TbFeO3 (Pnma, Z = 4, diffraction) | experimental | unit cell volume 227.8 Å³